Calculated properties

When IrGe (space group #198) (in the CoGe lattice) is calculated with r2SCAN meta-GGA, the lowest optical phonon at the zone centre (negative if imaginary) is 142.0 cm⁻¹.
We ran DFT (PBEsol) on chalcostibite CuSbS2 (-0.5% [001] uniaxial strain) and found that its lowest optical phonon at the zone centre (negative if imaginary) is 30.51 cm⁻¹, its mean lattice thermal conductivity at 300 K is 3.341 W/(m K) and its mean lattice thermal conductivity at 300 K with a single isotope of each element is 3.353 W/(m K). When unstrained CuSbS2 (Pnma) is measured, the thermal conductivity is 1.5 W/(m K) (300 K).
We ran PET-OMat-S (machine-learned potential) on CrSi2 (space group #123) (remark: not the ground state) and found that its lowest optical phonon at the zone centre (negative if imaginary) is 198.5 cm⁻¹.
When ScTiInAl (space group #139) is calculated with PET-OMat-S (machine-learned potential), the lowest optical phonon at the zone centre (negative if imaginary) is 108.2 cm⁻¹.
We ran HSE06 hybrid DFT on Pt2RhAl (space group #123) and found that its lowest optical phonon at the zone centre (negative if imaginary) is 96.97 cm⁻¹.
When Ni3CuAl2 (space group #123) is calculated with HSE06 hybrid DFT, the lowest optical phonon at the zone centre (negative if imaginary) is 145.4 cm⁻¹.
We ran HSE06 hybrid DFT on pyrite-type SnO2 (space group Pa-3) (+0.5% uniaxial strain along [111]) and found that its lowest optical phonon at the zone centre (negative if imaginary) is 115.3 cm⁻¹.
We ran DFT (PBEsol) on Mg8Cu2AlZn (space group #89) (-0.5% [001] uniaxial strain) and found that its lowest optical phonon at the zone centre (negative if imaginary) is 99.42 cm⁻¹.
When Ru3Zn (space group #123) is calculated with DFT (PBEsol), the lowest optical phonon at the zone centre (negative if imaginary) is 148.4 cm⁻¹.
We ran HSE06 hybrid DFT on BaCu2Al (space group #166) (+2.25% [0001] uniaxial strain) and found that its lowest optical phonon at the zone centre (negative if imaginary) is 49.49 cm⁻¹.
We ran DFT (PBEsol) on EuCu2Sn2 (space group #12) (in the CaCu2Sn2 lattice) and found that its lowest optical phonon at the zone centre (negative if imaginary) is 82.20 cm⁻¹.
When Ca3Cd2As4 (space group #12) is calculated with PET-OMat-S (machine-learned potential), the lowest optical phonon at the zone centre (negative if imaginary) is 48.37 cm⁻¹.
We ran DFT (PBEsol) on MoRhP (space group #189) and found that its lowest optical phonon at the zone centre (negative if imaginary) is 121.6 cm⁻¹, its resistivity from phonons at 300 K (in the basal plane) is 72.87 μΩ cm, its resistivity from phonons at 300 K (along c) is 75.96 μΩ cm, its electron-phonon coupling constant λ is 0.331 and its electrons' mean free path at 300 K is 4.183 nm.
When InGa3Sb2As2 (space group #160) is calculated with PET-OMAD-S (machine-learned potential), the lowest optical phonon at the zone centre (negative if imaginary) is 32.56 cm⁻¹.
When AgAlTe2 (space group Pmn21) (-1.6% biaxial strain in the (100) plane) is calculated with PET-OMat-S (machine-learned potential), the lowest optical phonon at the zone centre (negative if imaginary) is 20.46 cm⁻¹.
When K2GeH6 (space group Fm-3m) (on the lattice of K2SiH6) is calculated with MACE-MPA-0 (machine-learned potential), the lowest optical phonon at the zone centre (negative if imaginary) is 109.2 cm⁻¹.